Re₂O₄Cl₅ (P1)
functional: r²SCAN+rVV10
volume: 22 Å³/atom
experiment: volume 22.82 Å³/atom (diffraction)

YCrW₂O₈ (yttrium chromium tungsten oxide) (P2/c)
functional: r²SCAN+U
hole mass (at 28° from [101]): 1.4 m_e
hole mass (along b): 6.9 m_e
hole mass (at 13° from [10−1]): 8.7 m_e

MgZrGa₂ intermetallic (P4/mmm)
functional: r2SCAN meta-GGA
colour CIELAB (L*): 78
colour CIELAB (a*): 1
colour CIELAB (b*): -3
colour CIELAB (C*): 3

Ir₃B₂ (iridium boride) (Imma)
functional: r2SCAN meta-GGA
volume: 12 Å³/atom

Ca₂Rh₁₂Si₇ (calcium rhodium silicide) (P-3)
functional: r2SCAN meta-GGA
unscreened plasma energy of free electrons: 2.81 eV
least unscreened plasma energy over polarisations: 2.57 eV
lowest plasmon: 18.46 eV
plasmonic quality −ε1/ε2 at 633 nm: 0.15
sunlight absorbed by an opaque piece: 41 %
daylight through a 10 nm film: 24 %

NaZnAsS₄ (I-4), start: r²SCAN
functional: G₀W₀@r²SCAN
least direct gap by G0W0 from r2SCAN: 4.09 eV
excess of the least direct gap over the band gap by G0W0 from r2SCAN: 0.20 eV

Mo₂N(100)–Cu(001) interface
functional: r²SCAN+rVV10
work of separation: 2.97 J/m²
work of adhesion (at most twice the metal's surface energy): 2.97 J/m²
contact angle: 62 degrees
spacing: 2.05 Å

Sr₂Sn intermetallic (Pnma), Li at an interstitial site (Liᵢ)
functional: r²SCAN with HSE06 band edges
transition level above valence band (+1/0): 0.58 eV
transition level below conduction band (+1/0): 0.01 eV

TiSn7O16 (Immm), Sn and Ti on each other's sites, charge: 0
functional: r2SCAN meta-GGA
energy to exchange two nearby atoms: -0.05 eV

Ti₂VSn intermetallic (P4/mmm), (110) surface plane, 9.3 Å thick film
functional: r2SCAN meta-GGA
density of states within about 0.2 eV of the Fermi level: 1.249 states/eV per atom

Y₃InO₆ (yttrium indium oxide) (R-3), O self-interstitial (Oᵢ)
functional: r²SCAN with HSE06 band edges
zero phonon line (hole capture at charge -1): 2.65 eV
relaxation energy (hole capture at charge -1): 2.23 eV

TiVAl intermetallic (C2/m)
functional: r2SCAN meta-GGA
elastic constant (C46): -1.3 GPa